crystal & space group & case & method & remark & result & measured \\
\hline
CaCl6Cu2K2 & C2/m & - & r2SCAN+rVV10 & - & volume 26.0 Å³ per atom & - \\
nickel monoxide & R-3m & - & PET-OMat-S (machine-learned potential) & - & volume 9.4 Å³ per atom & NiO (Fm-3m): volume = 9.11 Å³/atom (diffraction) \\
Ag2Ca3Sn & P-3m1 & - & r²SCAN & - & bulk modulus 42 GPa & - \\
P-3m1 Ag2F(01-11) on F-43m InP(110) & - & - & r2SCAN+rVV10 with HSE06 band edges & this method failed a lab check: a barrier's change between two metals on one substrate & electron barrier 0.56 eV; hole barrier 0.82 eV & - \\
Al4B6O15 & R3 & N on O's site, site 9b at 0.15 0.12 0.86 & r2SCAN with HSE06 band edges & further charges may be stable & emission width at 300 K (electron capture at charge 0) 0.95 eV & - \\
Ag2BaBr8Zr & P-1 & - & r2SCAN+rVV10 shifted to the HSE06 gap & - & refractive index at 589 nm (at 16° from b) 2.07; refractive index at 589 nm (at 15° from c) 2.11; refractive index at 589 nm (at 25° from a) 2.19 & - \\
BaBe2N2 & I4/mcm & - & r²SCAN & - & gap slope with pressure 13.0 meV/GPa; computed gap slope with log volume -1.27 eV; computed least direct gap slope with log volume -1.52 eV; hydrostatic bulk modulus 97.5 GPa & - \\
O4ThTi & I4_1/amd & - & r²SCAN & - & electron mass (in the ab plane) 2.5 m_e; electron mass (along c) 1.4 m_e & - \\
magnesium boronitride & P4/mmm & neutral vacant Mg site (4-fold site), 56-atom cell, chemical potentials of the pure elements & PET-OMat-S (machine-learned potential) & - & formation energy 4.11 eV & - \\
Fe3Si2V & P-3m1 & - & r²SCAN & - & bulk modulus 239 GPa & - \\
rutile SnO2 & P42/mnm & +1.6% uniaxial strain along [110], other dimensions held & HISS & - & lowest optical phonon at the zone centre (negative if imaginary) 150.1 cm⁻¹ & - \\
C3Cl2Li6 & Pbca & - & Boltzmann equation in r2SCAN & - & share of the lattice thermal conductivity that is tunnelling between modes at 300 K by the Boltzmann equation in r2SCAN 35.73 %; ratio of the best direction's lattice thermal conductivity to the worst's at 300 K by the Boltzmann equation in r2SCAN 1.02; lattice thermal conductivity in its worst direction at 300 K by the Boltzmann equation in r2SCAN 1.83 W/(m K); mean width of the phonons, as a share of their frequency, at 300 K by the Boltzmann equation in r2SCAN 5.70 %; mean lattice thermal conductivity in r2SCAN at 300 K 1.84 W/(m K) & - \\
Mn2Nb Laves phase & - & - & PBE & - & formation energy -0.15 eV per atom & formation enthalpy = -45.2 kJ/mol, or -0.156 eV per atom (at 298 K, by drop calorimetry) \\
CSbSc2 & P6_3/mmc & - & r²SCAN & - & volume 18.0 Å³ per atom & - \\
Ir2Se3Sn & P2_1 & temperature: 300 & Boltzmann equation in PET-MAD, on a structure that the potential relaxed and DFT didn't & - & mean lattice thermal conductivity at 300 K by the Boltzmann equation in a learned potential 9.04 W/(m K); lattice thermal conductivity in its best direction at 300 K by the Boltzmann equation in a learned potential 9.36 W/(m K); lattice thermal conductivity in its worst direction at 300 K by the Boltzmann equation in a learned potential 8.59 W/(m K); ratio of the best direction's lattice thermal conductivity to the worst's at 300 K by the Boltzmann equation in a learned potential 1.09; mean lattice thermal conductivity with one isotope of each element at 300 K by the Boltzmann equation in a learned potential 9.29 W/(m K); mean width of the phonons, as a share of their frequency, at 300 K by the Boltzmann equation in a learned potential 0.51 % & - \\
Ca3O8V2Zn & R-3m & - & r²SCAN & - & density 3.942 g/cm³; mean distance to the nearest neighbour 1.940 Å; lattice constant a 6.309 Å; lattice constant c 15.23 Å; mean distance from Ca to its 6 nearest neighbours 2.306 Å; mean distance from Zn to its 6 nearest neighbours 2.222 Å & - \\
Co3Mn4Pt & Im-3m & - & r²SCAN & - & density of states within about 0.2 eV of the Fermi level 0.689 states/eV per atom; spin polarisation near the Fermi level 73.09 %; largest spin moment on one atom 3.356 μB & - \\
Tl2NiBr6 & Fm-3m & - & r2SCAN+U+rVV10 & - & states at Fermi level with spin-orbit coupling 0.50 per eV per atom & - \\
Cs2P2Si & Ibam & - & r2SCAN+rVV10 & - & electron mass (along c) 0.71 m_e; electron mass (along b) 0.73 m_e; electron mass (along a) 0.77 m_e & - \\
cubic MgRh2O4(100) with an orthorhombic BaZnOS(010) overlayer & - & - & r2SCAN+rVV10 & - & work of separation 1.40 J/m²; shortest distance across 2.02 Å; interface dipole -0.68 eV & - \\
Br4I2Rb2Ta & Fmmm & - & HSE06 & - & computed least direct gap 1.20 eV & - \\
C9H11CdCl2NO6 & P-1 & - & r2SCAN+rVV10 & - & mean electron effective mass 5.30 electron masses & - \\
S2Sc3Se2 & C2/m & +3% biaxial strain parallel to (001) & HISS+SOC & - & volume 22.1 Å³ per atom & - \\
gold(II) fluoride & Cmce & +2% uniaxial strain parallel to [001] & optB88-vdW & - & density of states within about 0.2 eV of the Fermi level 0.512 states/eV per atom; energy relative to the unstrained cell 0.305 meV/atom; uniaxial stress, positive in tension 0.408 GPa & - \\